{"formula": "pyrite CuS2", "xc": "r²SCAN", "bulk elastic modulus [GPa]": 87, "lab value": "bulk modulus = 99 GPa (powder, synchrotron X-ray diffraction in a diamond anvil cell to 29.6 GPa)"}
{"formula": "Ag2Sb2MnSe6", "sg": "C2/m, monoclinic", "xc": "GGA-PBEsol", "bulk elastic modulus [GPa]": 54}
{"formula": "La2Ag5Al3", "sg": "P-4m2", "xc": "r²SCAN", "bulk elastic modulus [GPa]": 75}
{"formula": "Ti3P-type Nb3Si", "xc": "r²SCAN", "bulk elastic modulus [GPa]": 190}
{"formula": "LiSrBO3", "sg": "P21/c, monoclinic", "xc": "r²SCAN", "bulk elastic modulus [GPa]": 70}
{"formula": "C12H8O2S", "sg": "P21, monoclinic", "xc": "r²SCAN+rVV10", "bulk elastic modulus [GPa]": 11}
{"formula": "MnRuCuAl2", "sg": "I4mm, tetragonal", "xc": "r²SCAN", "bulk elastic modulus [GPa]": 142}
{"formula": "Ca2RhZn", "sg": "Amm2, orthorhombic", "xc": "r²SCAN", "bulk elastic modulus [GPa]": 44}
{"formula": "CrSi2-type NbGe2", "xc": "r²SCAN", "bulk elastic modulus [GPa]": 155}
{"formula": "Ir4PdGa5", "sg": "P4/mmm", "xc": "r²SCAN", "bulk elastic modulus [GPa]": 220}
{"formula": "LaZnPO", "sg": "P4/nmm, tetragonal", "xc": "r²SCAN+rVV10", "bulk elastic modulus [GPa]": 83}
{"formula": "MgCu2 Laves phase", "xc": "r²SCAN", "bulk elastic modulus [GPa]": 104, "lab value": "bulk modulus = 88.8 GPa (single crystal, 200 K, adiabatic, from single-crystal elastic constants)"}
{"formula": "VO(SeO4)", "sg": "C2/c, monoclinic", "xc": "r²SCAN", "bulk elastic modulus [GPa]": 77}
{"formula": "Zr2Ni3Al", "sg": "P63/mmc, hexagonal", "xc": "r²SCAN", "bulk elastic modulus [GPa]": 159}
{"formula": "SrY3S4", "sg": "Cmmm, orthorhombic", "xc": "r²SCAN", "bulk elastic modulus [GPa]": 86}
{"formula": "MnCoIrGe", "sg": "F-43m, cubic", "xc": "r²SCAN", "bulk elastic modulus [GPa]": 216}